First-principles data

Crystal & Space group & System & Method & Volume per atom [A^3/atom] & expt. \\
\hline
Na$_2$CdSnS$_4$ (sodium cadmium tin sulfide) & P2/m, #10 & - & r2SCAN+rVV10 & 20.8 & - \\
Eu$_2$ON & P4/mmm, #123 & - & HSE06 & 16.1 & - \\
rock salt strontium sulphide & - & +1.2% biaxial strain in the (001) plane & PBEsol & 27.1 & unstrained SrS (Fm-3m): volume = 27.27 Å³/atom (diffraction) \\
GeBrF & Pnma & - & r2SCAN+rVV10 & 22.4 & - \\
K3Au5 & P-6m2 & - & r²SCAN & 25.5 & - \\
NbTiN2 & R3m & - & PET-MAD-S 1.6 (machine-learned potential) & 12.6 & - \\
intermetallic ScMg$_5$Au$_4$ & R$\bar{3}$m, #166 & no spin & r²SCAN & 18.5 & - \\
Ta$_9$C$_3$P$_2$S$_3$ & P3m1, #156 & - & r2SCAN+rVV10 & 15.0 & - \\
ordered Al$_{0.5}$Ga$_{0.5}$N & P$\bar{4}$m2, #115 & - & PBE+D3(BJ) & 11.0 & - \\
intermetallic Li$_2$MnNi$_4$Ga$_3$ & R3m, #160 & - & r²SCAN & 12.0 & - \\
Li$_2$Ni$_2$MnO$_5$ (lithium nickel manganese oxide) & C2/m, #12 & - & r2SCAN+U & 8.7 & - \\
Ca(OH)I & P3m1 & - & r2SCAN+rVV10 & 19.1 & - \\
lead metasilicate & Pm$\bar{3}$m, #221 & - & r²SCAN & 10.2 & PbSiO3 (P2/c): volume = 14.79 Å³/atom (diffraction) \\
face-centered cubic platinum & - & - & r²SCAN & 15.3 & volume = 15.09 Å³/atom (diffraction) \\
K$_2$Nb$_3$Br$_9$ (potassium niobium bromide) & C2/m, #12 & - & r2SCAN+rVV10 & 28.9 & - \\
CdZn2SSe2 & I-4m2 & - & PBEsol & 23.1 & - \\
Li$_3$HgSe (lithium mercury selenide) & P4/nmm, #129 & - & r2SCAN+rVV10 & 18.2 & - \\
argutite (germanium oxide) & - & -1.5% biaxial strain in the (001) plane & PBEsol & 9.2 & unstrained GeO2 (P42/mnm): volume = 9.21 Å³/atom (diffraction) \\
NbHS$_2$ & R3m, #160 & - & rev-vdW-DF2 & 15.0 & - \\
T-yttrium niobate & - & - & r2SCAN+rVV10 & 12.2 & YNbO4 (C2/c): volume = 12.36 Å³/atom (diffraction) \\
NbZr$_2$CN$_2$ & I4mm, #107 & - & PET-OMAD-S (machine-learned potential) & 11.6 & - \\
intermetallic SrGa$_8$ & I4/mmm, #139 & - & PBEsol & 19.5 & - \\
ordered Mg$_{0.5}$Zn$_{0.5}$Se & R$\bar{3}$m, #166 & - & SevenNet-l3i5 (machine-learned potential) & 20.2 & - \\
Zr$_4$CN$_3$ & Pm$\bar{3}$m, #221 & - & r²SCAN & 12.3 & - \\
H$_3$OPbI$_3$ & R3c, #161 & - & r²SCAN & 28.5 & - \\
Li$_2$CuSi$_2$ (lithium copper silicide) & I4$_1$/amd, #141 & - & r²SCAN & 13.8 & - \\
Mg$_4$Ba$_2$SbAs$_3$ & Cm, #8 & - & LDA & 26.9 & - \\
sodium telluride & Fm$\bar{3}$m, #225 & - & PET-MAD-S 1.6 (machine-learned potential) & 32.0 & volume = 32.42 Å³/atom (diffraction) \\
intermetallic BaPt$_2$Al$_2$ & P4/nmm, #129 & - & r²SCAN & 21.0 & - \\
cubic gallium(III) arsenide & - & at 2 GPa & PBE+D3 & 22.5 & GaAs (F-43m) at ambient pressure: volume = 22.59 Å³/atom (diffraction) \\
GaAl2P3 & I-4m2 & +1.6% uniaxial strain along [001] & PET-OMat-S (machine-learned potential) & 21.0 & - \\
cesium azide & C2/m, #12 & - & r²SCAN & 21.3 & - \\